## P4 Si2 Ta1 [R3m]
DFT-r2SCAN results
max. atomic moment: 0.17 Bohr magnetons
saturation magnetization: 0.03 T
magnitude of the spin polarisation P at the Fermi energy: 20 %
energy change from FM to the most stable non-FM ordering: 5 meV per magnetic atom

## Hf1 Ir1 Zr1 [Fmmm]
DFT-r2SCAN results
computed energy gap: 0.0 eV

## Rb2PtP2 [Cmcm]
DFT-HSE06 results
computed energy gap: 0.0 eV

## Br5 Cs4 Rb1 [R$\bar{3}$m]
r2SCAN+rVV10 results
net magnetic moment μ: 0.0 μ_B/atom

## Be1 O16 S4 Sc2 [P$\bar{4}$]
an optimally tuned hybrid results
computed energy gap: 9.2 eV

## SrAg2SiS4 [I-42m]
DFT-HSE06 results
computed energy gap: 1.8 eV
experiment: band gap 2.08 eV (tetragonal Ag2BaGeS4 type, powder, diffuse reflectance)

## Br2 Cu2 O4 Sr3 [I4/mmm]
DFT-r2SCAN results
minimum ħω_p over polarizations: 0.04 eV
planar-surface α$_{s}$: 72 %
plasmonic FOM (−Re ε/Im ε) at 633 nm: 0.00
power reflection coefficient at 633 nm: 11 %
T$_{vis}$ (daylight, 10 nm thick film): 89 %

## B3 Bi1 S6 [P2$_{1}$/c]
DFT-HSE06 results
computed energy gap: 3.0 eV

## C1 Ca1 Sm2 Sn1 [P4/mmm]
DFT-r2SCAN results
remark: 4f moments left out
net magnetic moment μ: 0.0 μ_B/atom

## Ca3Ag2Al7 [R-3m]
DFT-r2SCAN results
calculated density: 3.60 g/cm^3
energy above the lowest-energy combination of other phases: -15 meV atom⁻¹
energy of cohesion: 3.43 eV atom⁻¹
Fermi-level density of states: 0.38 per eV per atom

## AlRu [P63/mmc]
DFT-r2SCAN results
volume per atom: 14 Å³ per atom
experiment: AlRu (Pm-3m): volume 13.39 Å³/atom (diffraction)

## Ca1 Sn1 Zn1 [F$\bar{4}$3m]
DFT-HSE06 results
net magnetic moment μ: 0.0 μ_B/atom

## MnWI5 [Cmme]
r2SCAN+U results
computed E$_{g}$^dir: 3.00 eV

## Be2 Eu1 Rh2 [I4/mmm]
DFT-r2SCAN results
calculated density: 7.72 g/cm^3
energy of cohesion: 4.65 eV atom⁻¹
Fermi-level density of states: 0.97 per eV per atom

## Ag2 Ge1 K2 S4 [Fddd]
DFT-PBE results
net magnetic moment μ: 0.0 μ_B/atom

## Pt3 Sc1 [Pm$\bar{3}$n]
DFT-PBE results
volume per atom: 17 Å³ per atom
experiment: Pt3 Sc1 (Pm-3m): volume 15.45 Å³/atom (diffraction)

## InAlP2 [P3m1], on the lattice of GaAlP2
RPBE results
softest optical mode frequency at q = 0 (negative if unstable): 61.02 1/cm

## Br6 Pt1 Sr1 [R$\bar{3}$m]
r2SCAN+rVV10 results
electron effective mass m*: 0.31 m_0

## potassium tetrafluoroindate [Cmcm]
DFT-r2SCAN results
G: 20 GPa
modulus of elasticity: 53 GPa

## tetragonal perovskite lead titanate
DFT-HSE06 results
computed energy gap: 3.1 eV

## sodium bismuth fluoride [R$\bar{3}$m]
DFT-PBE results
electronic dielectric constant: 2.70
lowest Γ-point optical vibrational wavenumber: 72 1/cm
highest Γ-point phonon frequency including LO–TO splitting: 428 1/cm
ν(Na) with the other atoms fixed: 122 1/cm

## KLaSn2Te6 [P4/mmm]
DFT-PBEsol results
remark: doubtful
density of electronic states g(E) within roughly 0.2 eV on either side of the Fermi level: 0.417 states/eV per atom

## Cl4 K1 Tl1 [I4$_{1}$/a]
DFT-r2SCAN results
electronic contribution to the dielectric constant from r2SCAN: 3.00

## Os2 Sc7 Te2 [Imm2], no spin
DFT-r2SCAN results
volume per atom: 22 Å³ per atom